Computed values

Compound & Space group & System & measured & Theory & Remark & ΔH$_f$ [eV atom⁻¹] \\
\hline
intermetallic TiPtGa & P6$_3$/mmc & - & - & r2SCAN & - & -0.90 \\
Ti2NSb & P63/mmc & - & - & LDA & - & -1.35 \\
SrCu2Al2Si & Cmmm & - & - & PBEsol & - & -0.30 \\
SrAlGeO3(BO3) & P-3 & - & - & PBE0 & - & -2.62 \\
Li$_2$Sn$_2$Se$_3$ (lithium tin selenide) & C2/m & - & - & r2SCAN & - & -0.82 \\
Hg2SiTe4 & I-42m & - & - & mBEEF & - & -0.19 \\
ordered NbCoSi$_{0.5}$Ge$_{0.5}$ & P2$_1$/m & (2+2) SL & - & PBEsol & - & -0.68 \\
Ca$_2$Pd$_6$InB (calcium palladium indium boride) & C2/m & - & - & r2SCAN & - & -0.60 \\
Co$_5$(TeO$_3$)$_4$Cl$_2$ & C2/c & - & - & r2SCAN+U+rVV10 & - & -1.22 \\
Fr$_3$SeF$_7$ & P4/mbm & - & - & r2SCAN & - & -2.44 \\
Mg$_2$ZnO$_3$ (magnesium zinc oxide) & P$\bar{3}$m1 & - & - & HSE06 & - & -2.34 \\
BaNi2In & Pmma & - & - & r2SCAN & - & -0.15 \\
D023 ZrAl3 & I4/mmm & - & formation enthalpy -196 kJ/mol (Knudsen effusion) & PET-OMATPES (a learned potential that was trained on r2SCAN), at its own relaxed structure and not DFT's & - & -0.52 \\
intermetallic La$_6$FeBi$_2$ & P$\bar{6}$2m & - & - & r2SCAN+rVV10 & - & -0.53 \\
BaSrSbI & R3m & - & - & r2SCAN+rVV10 & - & -1.58 \\
RuMoS$_4$Cl & P4/nmm & - & - & HSE06 & doubtful: it includes the strain energy of another functional's geometry & -0.16 \\
K$_2$HgSeTe & P2$_1$/m & - & - & LDA & doubtful: it includes the strain energy of another functional's geometry & -0.76 \\
intermetallic La$_2$Ni$_2$In$_3$ & C2/m & - & - & r2SCAN & - & -0.46 \\
intermetallic FePt$_2$ & Immm & - & - & MACE-MPA-0 (machine-learned potential) & - & -0.20 \\
BaLa$_3$Cr$_3$TiO$_{12}$ & Pmmm & - & - & r2SCAN+U & - & -3.23 \\
Fr3RhF6 & Fm-3m & - & - & r2SCAN & - & -2.55 \\
intermetallic YAg$_2$Al & P6$_3$/mmc & - & - & HSE06 & doubtful: it includes the strain energy of another functional's geometry & -0.35 \\
TiRh$_4$ZnCdAl & P4/mmm & (1+1) SL & - & PET-MAD-S 1.6 (machine-learned potential) & - & -0.72 \\
Zr$_5$CuGe$_3$ (zirconium copper germanide) & P6$_3$/mcm & - & - & r2SCAN & - & -0.74 \\
Nd2Pt2O7 & Fd-3m & - & - & HSE06 & - & -1.97 \\
intermetallic CoNi$_2$In$_3$ & P4/mmm & - & - & PET-OMat-S (machine-learned potential) & - & -0.01 \\
Sc$_6$CuC$_4$ (scandium copper carbide) & Cmcm & - & - & r2SCAN & - & -0.48 \\
MgAg8Sn2 & C2/m & - & - & r2SCAN+rVV10 & doubtful: it includes the strain energy of another functional's geometry & -0.02 \\
B11 TiAg & P4/nmm & - & formation enthalpy -3.199 kJ/mol, or -0.01658 eV/atom (powder, direct synthesis calorimetry) & r2SCAN & - & -0.05 \\
rhombohedral perovskite cesium tribromogermanate & - & - & - & r2SCAN+D3 & - & -1.24 \\
ordered Ge$_{0.875}$Si$_{0.125}$ & P$\bar{4}$m2 & - & - & LDA & doubtful: it includes the strain energy of another functional's geometry & 0.02 \\
MgRuAs (magnesium ruthenium arsenide) & P4/nmm & - & - & MACE-MPA-0 (machine-learned potential) & - & -0.44 \\